| crystal | space group | case | functional | remark | result | measured |
|---|---|---|---|---|---|---|
| rhombohedral AuLuTe2 | No. 166 | - | r2SCAN meta-GGA | - | shear modulus μ 8 GPa; Young's modulus E 22 GPa | - |
| tetragonal Ca2Sr3Ba | No. 123 | - | r2SCAN meta-GGA | - | Ba 5p electron count per atom (filled states) 6.0; occupied Ba 5p band center relative to the Fermi level -14.60 eV | - |
| orthorhombic Pb3Se2S | No. 71 | - | r2SCAN+rVV10 | - | m_h* (∥ b) 0.15 m0; hole mass parallel to the c-axis 0.15 m0; a-axis hole effective mass 0.16 m0 | - |
| hexagonal Ru3Mn3MgAs4 | No. 187 | (10-10) slab, Mg termination above 2 Ru | r2SCAN meta-GGA | - | work function 4.0 eV | - |
| rhombohedral CdMgO2 | No. 160 | - | mBJ | - | conduction-band effective mass 0.39 m0 | - |
| triclinic C22H18Cl2N2Pd | No. 2 | - | r2SCAN+rVV10 shifted to the HSE06 gap | - | direct-transition absorption onset at α = 1 × 10⁴ cm⁻¹ 4.08 eV; theoretical onset energy in excess of the band gap E_g 0.23 eV; direct-transition absorption onset at α = 10 × 10⁴ cm⁻¹ 4.69 eV; absorption coefficient at 589 nm from direct transitions 0.00 per μm; theoretical maximum power conversion efficiency of a 0.5 μm thick solar cell from direct absorption 0.1 % | - |
| Mo2TeSe2S | P3m1 | holes | r2SCAN+SOC | The undoped crystal's own electrons and holes change the coefficient by 10 μV/K or more up to 10²⁰ per cm³ at 300 K, up to 10²⁰ at 600 K and up to 10²¹ at 900 K, and the second set's often at heavier doping and lower temperature too. Those values hang on the overlap, and on giving electrons and holes the same relaxation time. r2SCAN can close a real gap. HSE06 gives these bands no gap | Seebeck coefficient (1e+18 cm⁻³ doping, 300 K) 25 μV/K; Seebeck coefficient (1e+19 cm⁻³ doping, 300 K) 29 μV/K; Seebeck coefficient (1e+20 cm⁻³ doping, 300 K) 57 μV/K; Seebeck coefficient (1e+21 cm⁻³ doping, 300 K) 23 μV/K | - |
| L21 SnMnCo2 | - | - | LAK | - | spin moment at the Co site 1.43 Bohr magnetons; spin moment at the Mn site 3.62 Bohr magnetons | ordered moment = 0.75 μB (L2_1, for Co), ordered moment = 3.6 μB (L2_1, for Mn) |
| tetragonal PdMnLaSi2 | No. 119 | - | r2SCAN+SOC | - | orbital moment of Pd for c-axis magnetisation 0.012 Bohr magnetons; Pd orbital moment for magnetization along the a axis 0.010 Bohr magnetons | - |
| Ba2La2CoTe2O12 | R-3 | (01-15) surface, ending in LaO2 over Ba | r2SCAN+U | - | sphere-integrated magnetisation of the outermost cobalt atoms 2.55 Bohr magnetons | - |
| Pbcn V2C(010) on Pm-3m Ca3SnO(110) | - | - | r2SCAN+rVV10 | - | shortest distance across the interface 2.33 Å; interface dipole 1.62 eV | - |
| rhombohedral Bi3CmRu4O14 | No. 166 | - | r2SCAN meta-GGA | - | theoretical E_g 0.0 eV | - |
| orthorhombic Rh2Ti3Si3 | No. 63 | - | r2SCAN meta-GGA | - | interband contribution to ε_2 at 3 eV 14; interband contribution to ε_2 at 5 eV 9.9 | - |
| orthorhombic ZrMgBa2S5 | No. 36 | - | r2SCAN and r2SCAN+rVV10 | - | electronic contribution to the dielectric constant 5.62; ionic permittivity 24.3; refr. index 2.37; birefringence magnitude 0.236; reflectance R (hν < E_g) 0.165; α_el 33.0 Å³ per formula unit | - |
| orthorhombic tridymite (silicon(IV) oxide) | No. 20 | -1% axial strain in the [001] direction | HSE06 hybrid DFT | - | theoretical lowest direct band-gap energy E_dir 7.433 eV | unstrained SiO2 (P42/mnm): optical gap = 8.75 eV (single crystal, 290 K, optical absorption threshold) |
| rhombohedral chromium sesquioxide (Cr2O3) | No. 167 | - | DFT (PBE) | - | theoretical smallest valence-to-conduction band separation at the same k-point 1.63 eV | Cr2O3 (corundum, R-3c): smallest direct gap = 3.2 eV (film, 300 K, UV-Vis-IR absorption) |